First ionization energy
- technetium: 7.12 eV
- zirconium: 6.63 eV
- nickel: 7.64 eV
- francium: 4.07 eV
- hydrogen: 13.60 eV
- phosphorus: 10.49 eV